First-principles data

Calculations on tetragonal ScNi2Ir [P4/mmm] with r2SCAN yield a Curie temperature of 279 K, a mean field temperature of 341 K, a Curie Weiss temperature of 341 K and a magnon bandwidth of 568 meV.
With r2SCAN, we obtain for cubic YAg3Ni4O12 [Im-3] a Curie temperature of 440 K, a mean field temperature of 653 K, a Curie Weiss temperature of 653 K and a magnon bandwidth of 753 meV.
With r2SCAN, we obtain for monoclinic RhPt3Cu [P2_1/m] a Curie temperature of 181 K, a mean field temperature of 299 K, a Curie Weiss temperature of 265 K and a magnon bandwidth of 389 meV.
Calculations on monoclinic nickel metavanadate [C2/c] with r2SCAN+U yield a Curie temperature of 6.8 K, a mean field temperature of 10 K, a Curie Weiss temperature of 10 K, a magnon bandwidth of 5.2 meV, a spin wave stiffness of 9.3 meV Å² and an exchange stiffness of 0.06 pJ/m. As measured, NiV2O6 (P-1) has a Curie-Weiss temperature of 6.8 K (for Ni, from a Curie–Weiss fit, on a polycrystal).
Calculations on orthorhombic barium manganate [P2_12_12_1] with r2SCAN+U yield a Curie temperature of 30 K, a mean field temperature of 38 K, a Curie Weiss temperature of 38 K, a magnon bandwidth of 30 meV, a spin wave stiffness of 93 meV Å² and an exchange stiffness of 0.41 pJ/m.
Calculations on triclinic MgV3(SO4)6 [P1] with r2SCAN+U yield a Curie temperature of 31 K, a mean field temperature of 55 K, a Curie Weiss temperature of 40 K, a magnon bandwidth of 46 meV, a spin wave stiffness of 53 meV Å² and an exchange stiffness of 0.24 pJ/m.
Calculations on rhombohedral KCo2MnCl8 [R-3] with r2SCAN yield a Curie temperature of 249 K, a mean field temperature of 424 K, a Curie Weiss temperature of -402 K and a magnon bandwidth of 69 meV.